DFT results

Formula; Space group; expt.; Method; Bulk modulus K [GPa]
NbW2B; Cmcm; -; r2SCAN; 300
LaGdCuTiO6; P21/m; -; r2SCAN+U; 161
AcNiIrInGa; P4/nmm; -; r2SCAN; 106
stibnite Sb2S3; Pnma; bulk modulus = 26.9 GPa (pressure-volume equation of state); optB88-vdW; 29